When In2PbF4 (#139) is calculated with HSE06, the theoretical minimum direct band gap is 2.58 eV, the theoretical fundamental gap including spin–orbit effects is 1.15 eV and the theoretical minimum direct band gap with spin-orbit coupling is 2.53 eV.

We ran r²SCAN+rVV10 on C14H14N4O6 (#2) and found that its N 2p electron count per atom (filled states) is 3.7 and its occupied N 2p band center relative to the valence band maximum is -6.02 eV.

We ran r2SCAN on SrPdGa3 (Cmcm) and found that its ΔEf is -0.66 eV atom⁻¹.

As measured, SrNb2O6 (P21/c) has a volume of 13.18 Å³/atom (diffraction). When strontium metaniobate (#60) is calculated with HSE06, the volume per atom is 13.4 Å3/atom.

We ran PBEsol on MoWFe6Si4 (I4/mmm) and found that its isotropic aggregate VP is 7.289 km s⁻¹, its transverse acoustic velocity vT in polycrystalline form is 4.080 km s⁻¹ and its Debye temperature from elastic constants is 608.1 K.

When GaMnB (#65) is calculated with r2SCAN, the Vzz at the Mn nucleus is 2.84 ×10²¹ V/m², the (Vxx − Vyy)/Vzz at the Mn site is 0.58, the unsigned quadrupole coupling constant (QCC) of Mn is 22.6 MHz, the highest Mn NQR frequency is 6.42 MHz, the Vzz at the Ga nucleus is -5.97 ×10²¹ V/m² and the (Vxx − Vyy)/Vzz at the Ga site is 0.11.

When GaZnPdCa (#160) is calculated with r2SCAN, the plasma frequency is 5.56 eV, the RMS Fermi velocity is 6.83 ×10⁵ m/s, the bulk resistivity × electron mean free path is 12.6 ×10⁻¹⁶ Ω m², the minimum plasma frequency is 2.99 eV, the plasma frequency along the direction where it is highest is 6.47 eV and the ρλ product along the best axis is 9.96 ×10⁻¹⁶ Ω m².

When InPt2Mg2 (#71) is calculated with r2SCAN, the absorption cross section per unit volume of a small sphere in water from 400 to 700 nm is 22 μm²/μm³ and the absorption cross section per unit volume of a small sphere in water from 700 to 1350 nm is 7.3 μm²/μm³.

We ran r²SCAN+DMFT at 600 K with a fixed double counting, paramagnetic on Mn3Nb4Ge (#139) (double counting: fixed, bands: r2scan, kelvin: 600) and found that its PM-state E_gap (DMFT) is 0.0 eV, its maximum persistent local magnetic moment along one axis in the paramagnetic state (DMFT) is 2.50 μB and its largest unscreened (instantaneous) local moment along one axis within DMFT is 2.98 μB.

When La2Ge2Si (#12) is calculated with r2SCAN, the bulk elastic modulus is 70 GPa.

Experimentally, FeCaO2 (P-421m) has a Néel temperature of 420 K. When FeCaO2 (#113) is calculated with r2SCAN, the Néel temperature is 402 K, the MFA critical temperature Tc is 579 K, the Curie–Weiss temperature is -529 K, the energy width of the spin-wave spectrum is 79 meV, the maximum spin-wave velocity is 31 km s⁻¹ and the velocity of the slowest spin waves is 15 km s⁻¹.

We ran rVV10 on Sn2S3Te (#164) (+0.5% biaxial strain parallel to (0001)) and found that its volume per atom is 26.3 Å3/atom.

When francisite-type ErCu3O8Se2Cl is calculated with r2SCAN, the root-mean-square displacement of Er along one axis at 298 K is 0.076 Å, the root-mean-square displacement of Cu along one axis at 298 K is 0.102 Å, the root-mean-square displacement of Se along one axis at 298 K is 0.081 Å, the root-mean-square displacement of Cl along one axis at 298 K is 0.193 Å and the root-mean-square displacement of O along one axis at 298 K is 0.103 Å.

When Ag2Mg4La(701) (#136) is calculated with r2SCAN, the surface energy γ is 0.95 J/m2.

We ran PBEsol on InZnPt (#216) (remark: without LO-TO splitting) and found that its maximum zone-center phonon frequency (no LO-TO splitting) is 162 cm^-1.

As measured, BP (F-43m) has a cohesive energy of 984 kJ/mol, or 5.1 eV per atom (heats of formation) and a formation enthalpy of -115 kJ/mol (from β-rhombohedral boron and white phosphorus, at 298 K, by fluorine combustion calorimetry). When zinc-blende boron monophosphide (#216) is calculated with the RPA on formation and cohesion (on r²SCAN's orbitals), the RPA atomization energy per atom is 4.98 eV atom⁻¹ and the compound formation energy from RPA total energies is -0.516 eV atom⁻¹.

When AuNbF10 (P-1) is calculated with r²SCAN+rVV10, the ΔEf is -2.17 eV atom⁻¹.

When chlorine on the oxygen site in anhydrite (anhydrous calcium sulfate) (Wyckoff position 8g (0.17, 0.51, 0.25)) is calculated with r²SCAN with HSE06 band edges, the ZPL position for electron capture by a center of charge 0 is 4.17 eV, the relaxation energy E_rel (electron capture, initial charge 0) is 2.10 eV, the ⟨ħω⟩ (e⁻ capture, initial q = 0) is 66 meV, the lower limit on the Huang–Rhys factor for electron capture by a center of charge 0 is 32.1, the classical barrier height Eb for radiationless electron capture at defect charge 0 is 0.51 eV and the peak emission energy Eem for electron capture at charge 0 (if radiative) is 2.07 eV.

We ran r²SCAN+SOC on holes in zinc hexafluoroarsenate (#2) (remark: The holes are so heavy that they may hop rather than move in bands, which the calculation assumes) and found that its (S²σ/τ)_max at T = 300 K is 12 ×10¹⁰ W/(m K² s), its (S²σ/τ)_max at T = 600 K is 10 ×10¹⁰ W/(m K² s) and its (S²σ/τ)_max at T = 900 K is 8.6 ×10¹⁰ W/(m K² s).

We ran HSE06 on In3AlSb4 (Amm2) and found that its energy relative to the I-42m ordering is 7.881 meV/atom.

We ran r2SCAN on Cd2Pb3S3Te2 (#160) and found that its effective mass of electrons is 0.21 m_e.

When amorphous Al80Ca20 oxynitride with 5% N is calculated with r²SCAN+rVV10 (remark: a learned potential made the glass), the mean Z*_Al is 2.63 e, the mean Z*_Ca is 2.37 e, the mean Z*_N is -2.11 e and the mean Z*_O is -1.88 e.

We ran LDA on montroydite (HgO) (Pnma) and found that its lowest ω_opt(Γ) (< 0 if imaginary) is 35.64 cm^-1.

When skutterudite Os4YP12 is calculated with r2SCAN, the N_4d(EF) of Y in states/(eV·Y atom) is 0.086, the N_5d(EF) of Os in states/(eV·Os atom) is 0.31 and the N_3p(EF) of P in states/(eV·P atom) is 0.23.